Simulation summary

Compound; Space group; System; Theory; Remark; Result; lab value
TiCuAl; P-62m, hexagonal; -; r2SCAN; -; "field gradient Vzz (Ti) -4.56 ×10²¹ V/m²; field gradient's asymmetry (Ti) 0.29; quadrupole coupling size (Ti) 27.2 MHz; highest NQR line (Ti) 5.78 MHz; field gradient Vzz (Al) 1.27 ×10²¹ V/m²; field gradient's asymmetry (Al) 0.64"; -
YScRh2Ga4; Amm2, orthorhombic; -; r2SCAN; -; "interband ε2 (3 eV) 12; interband ε2 (5 eV) 8.9"; -
Ba3Ca2Si2N6; C2/c, monoclinic; hole carriers; HSE06 + spin-orbit coupling; -; "Seebeck coefficient at 600 K (doping 1e+18 per cm³) 678 μV/K; Seebeck coefficient at 600 K (doping 1e+19 per cm³) 480 μV/K; Seebeck coefficient at 600 K (doping 1e+20 per cm³) 284 μV/K; Seebeck coefficient at 600 K (doping 1e+21 per cm³) 111 μV/K"; -
BaCa2Br6; P-31m, trigonal; -; HSE06+BSE; -; refractive index at 589 nm with excitons 1.918; -
YbIn2Se4; Cccm, orthorhombic; -; r2SCAN + spin-orbit coupling; "The undoped crystal's own electrons and holes change the coefficient by 10 μV/K or more up to 10²¹ per cm³ at 300 K, up to 10²¹ at 600 K and up to 10²¹ at 900 K, and the second set's often at heavier doping and lower temperature too. Those values, of which some even have their sign reversed, hang on the overlap, and on giving electrons and holes the same relaxation time. r2SCAN can close a real gap. HSE06 gives these bands a gap of 0.88 eV; The holes are so heavy that they may hop rather than move in bands, which the calculation assumes"; "undoped conductivity over relaxation time (a, 300 K) 41 ×10¹⁸ per Ω m s; undoped conductivity over relaxation time (a, 600 K) 75 ×10¹⁸ per Ω m s; undoped conductivity over relaxation time (a, 900 K) 95 ×10¹⁸ per Ω m s; undoped conductivity over relaxation time (b, 300 K) 3.7 ×10¹⁸ per Ω m s; undoped conductivity over relaxation time (b, 600 K) 11 ×10¹⁸ per Ω m s; undoped conductivity over relaxation time (b, 900 K) 17 ×10¹⁸ per Ω m s"; -
Tl2CdSiSe4; I-42m, tetragonal; -; r2SCAN + spin-orbit coupling; -; "valence spin splitting 0.00 meV; conduction spin splitting 0.00 meV; conduction spin splitting coefficient α 0.10 eV Å"; -
Fe2Co; Cmmm, orthorhombic; -; r2SCAN; metallic, and in good metals electrons carry most of the heat; "electronic thermal conductivity by Wiedemann Franz at 300 K (PBEsol) 230 W/(m K); bulk over shear modulus 1.75; longitudinal sound speed 6.50 km/s; transverse sound speed 3.70 km/s; mean sound speed 4.11 km/s; Debye temperature 544 K; minimum lattice thermal conductivity 1.5 W/(m K)"; -
Ir2Ga; P2/m, monoclinic; -; r2SCAN; -; "density 17.81 g/cm³; energy above competing phases 51 meV/atom; cohesive energy 5.94 eV/atom; states at Fermi level 0.42 per eV per atom"; -
Sc5Ir3; C2/m; -; r2SCAN; -; "states at the Fermi level per eV per atom of its element (Sc 3d) 0.71; states at the Fermi level per eV per atom of its element (Ir 5d) 0.17"; -
Sb2OTe2; C2/m, monoclinic; -; r2SCAN shifted to the HSE06 gap + spin-orbit coupling; -; "theoretical onset above band gap 0.17 eV; onset of direct absorption at 10 per μm 1.68 eV; direct absorption at 589 nm 31 per μm; efficiency of an ideal solar cell 0.5 μm thick by direct absorption 8.1 %"; -
Zn2Ge2PAs3; C2, monoclinic; -; PBEsol+D3(BJ); -; hole mass (harmonic mean over directions) 0.108 m_e; -
antifluorite K2S; -; -; r2SCAN+rVV10; -; "shear modulus 9.8 GPa; Young's modulus 25.4 GPa; Poisson ratio 0.30; density 1.84 g/cm³; hydrostatic bulk modulus 21.3 GPa; universal anisotropy index 0.04"; density 1.74 g/cm³ (cubic, 298 K)
Ge3Bi2Te6; R3m, rhombohedral; -; BEEF-vdW; -; density of states within about 0.4 eV of the Fermi level 0.246 states/eV per atom; -
orthorhombic ZnTa2O6; -; tantalum self-interstitial (Ta_i); HSE06; further charges may be stable; "transition level above valence band (+5/+3) 3.53 eV; transition level below conduction band (+5/+3) 1.12 eV; transition level above valence band (+3/+1) 4.05 eV; transition level below conduction band (+3/+1) 0.60 eV; transition level above valence band (+1/0) 4.41 eV; transition level below conduction band (+1/0) 0.25 eV"; -
Mn4Be3S6Se; R3m, rhombohedral; -; PBEsol; -; theoretical band gap 0.00 eV; -
In0.5625Ga0.4375As/AlAs0.6875Sb0.3125 on In0.375Al0.625As(001); -; -; HSE06 + spin-orbit coupling; -; "electron barrier from the first layer into the second 0.773 eV; hole barrier from the first layer into the second 0.199 eV; theoretical first layer's gap 0.625 eV; theoretical second layer's gap 1.60 eV"; -
Ti2Si2O7; C2/m, monoclinic; -; r2SCAN+U; -; magnetic moment 0.00 μB/atom; -
B1 YN; -; +1.6% biaxial strain in the (110) plane; MACE-MPA-0+D3(BJ) (machine-learned potential); -; "energy relative to the unstrained cell 8.491 meV/atom; mean in-plane stress, positive in tension 5.727 GPa"; -
Hf2TiRh; P4/mmm, tetragonal; -; r2SCAN; -; "colour CIELAB (L*) 78; colour CIELAB (a*) 1; colour CIELAB (b*) 12; colour CIELAB (C*) 12"; -
C10H11N3O2; P-1, triclinic; -; r2SCAN+rVV10 shifted to the HSE06 gap; -; "theoretical onset above band gap 0.21 eV; onset of direct absorption at 10 per μm 2.26 eV; direct absorption at 589 nm 0.00 per μm; efficiency of an ideal solar cell 0.5 μm thick by direct absorption 11.9 %"; -
orthorhombic SiP2; Pbam; at 600 K; r2SCAN+rVV10; -; "median speed (heat carriers along the worst direction) 1.3 km/s; median lifetime (heat carriers along the worst direction) 22 ps"; -
stibnite Sb2S3; Pnma, orthorhombic; -; PBE0, Reuss's bound, as under hydrostatic pressure; -; bulk modulus 12 GPa; bulk modulus 27.2 GPa (300 K, synchrotron powder XRD)
Mo3Fe; Pm-3n; -; PBEsol; -; "shear modulus 121 GPa; Young's modulus 315 GPa"; -
MgZnGe2O6; C2/c, monoclinic; at 300 K; r2SCAN; -; "frequency below which heat is carried in 100 nm grains (50%) 81 cm-1; frequency below which heat is carried in 100 nm grains (90%) 289 cm-1"; -